Cd8Zn23AuTe32 (space group P-42m) was studied in r2SCAN+rVV10, where its bulk elastic modulus equals 50 GPa.
HfSeS4 (space group P2/m) was studied in HSE06+D3, where its mean atomic volume equals 22 A^3/atom.
Ni2AuSe3 (space group P-3m1) was studied in HSE, where its computed band gap with SOC equals 0.00 eV.
Within r²SCAN, La2PtCuAu (space group P21/m) is found to have a La 5d orbital occupancy per atom of 2.2, a La 5d-band center vs. E_F (occupied states) of -2.56 eV, a La 4f orbital occupancy per atom of 0.2, a La 4f-band center vs. E_F (occupied states) of -2.43 eV, a Pt 5d orbital occupancy per atom of 8.9 and a Pt 5d-band center vs. E_F (occupied states) of -3.59 eV.
TiSe (space group P63/mmc) (+1% strain along the [0001] axis, no transverse cell relaxation) was studied in GGA-PBEsol, where its electronic density of states near the Fermi level (within about 0.2 eV) equals 0.544 states/eV per atom, its average Fermi velocity equals 2.484 10⁵ m/s, its E_strain equals 0.937 meV/atom and its σ (uniaxial, tension positive) equals 2.642 GPa.
PtCo5Al6 (space group Cmmm) was studied in r²SCAN, where its a equals 4.061 Å, its unit-cell parameter b equals 12.18 Å, its lattice parameter c equals 5.777 Å, its volumetric mass density equals 7.572 g cm⁻³, its ⟨d_NN⟩ equals 2.447 Å and its min. Co–1NN distance equals 2.429 Å.
Na2SO3 (space group P-3) was studied in r²SCAN, where its root-mean-square displacement of Na along one axis at 298 K equals 0.137 Å, its root-mean-square displacement of S along one axis at 298 K equals 0.100 Å and its root-mean-square displacement of O along one axis at 298 K equals 0.143 Å.
K2ThNpTe4 (space group P2/m) was studied in r2SCAN+rVV10, where its formation energy per atom equals -1.4 eV per atom.
The barium vacancy in BaBi2B4O10 (space group P21/c) (optimal growth conditions for forming the defect) was studied in r2SCAN with HSE06 band edges (remark: further charges may be stable), where its E_f(q = +4, E_F = E_VBM) equals 2.52 eV, its E_f(q = +2, E_F = E_VBM) equals 2.86 eV, its E_f(q = +1, E_F = E_VBM) equals 3.75 eV, its E_f(q = 0, E_F = E_VBM) equals 4.42 eV, its E_f(q = -1, E_F = E_VBM) equals 4.49 eV and its E_f(q = -2, E_F = E_VBM) equals 5.79 eV.
ScAg2O4 (space group I41/a) (uniaxial [001] strain of -1.5%) was studied in GGA-PBEsol, where its E_strain equals 1.700 meV/atom and its σ (uniaxial, tension positive) equals -3.156 GPa.
Within r2SCAN+U, Li2Co3F8 (space group C2/m) is found to have a d_NN(Li–F) of 1.87 Å and a d_NN(Co–F) of 2.01 Å.
La3ReO6Cl3 (space group P63/m) was studied in r²SCAN, where its La 5d orbital occupancy per atom equals 1.1, its centroid of the occupied La 5d PDOS (E_VBM = 0) equals -4.58 eV, its La 4f orbital occupancy per atom equals 0.2, its centroid of the occupied La 4f PDOS (E_VBM = 0) equals -3.57 eV, its Re 5d orbital occupancy per atom equals 4.0 and its centroid of the occupied Re 5d PDOS (E_VBM = 0) equals -5.95 eV.
As measured, Re (P63/mmc) has a shear modulus of 179 GPa (hcp, 298 K), a Young's modulus of 482.7 GPa, a Poisson's ratio of 0.29 (single crystal, Hill average of measured single-crystal constants), a C11 of 616 GPa (hcp), a C12 of 275.3 GPa (hexagonal, single crystal, 298 K) and a C13 of 207.8 GPa (hexagonal, single crystal, 298 K). Within r2SCAN+D4, hcp Re is found to have a polycrystalline shear modulus G of 183 GPa, an isotropic Young's modulus of 476 GPa, an isotropic Poisson's ratio of 0.301, an elastic constant C11 of 664 GPa, an elastic constant C12 of 303 GPa and an elastic constant C13 of 233 GPa.
PbSnO3 (space group R-3) was studied in PET-OMAD-S (machine-learned potential) (remark: doubtful: it relaxed to a cell whose proportions differ from the given one's by over 8%), where its lowest ω_opt(Γ) (< 0 if imaginary) equals 85.10 1/cm, its lattice thermal conductivity at 300 K, averaged over x, y and z equals 4.255 W/(m·K), its in-plane (⊥ c) lattice thermal conductivity at 300 K equals 5.936 W/(m·K), its κ_L along the c axis at 300 K equals 0.893 W/(m·K) and its average lattice thermal conductivity of the isotopically pure crystal at 300 K equals 4.276 W/(m·K).
MgZr2As2 (space group P4/mbm) was studied in r²SCAN, where its solar-weighted absorptance of an optically thick sample equals 52 %, its T_vis of a 10 nm film equals 27 %, its spectral extent of optical hyperbolicity equals 0.00 eV and its average imaginary part of the interband relative permittivity (800–2500 nm) equals 20.
Within r2SCAN+rVV10, orthorhombic ZnGeN2 (100) on a monoclinic BiVO4 (110) substrate, lattice match 4 is found to have an ideal work of separation (W_sep) of 1.33 J m⁻², a shortest film–substrate distance of 1.82 Å and an interfacial dipole energy of 0.772 eV.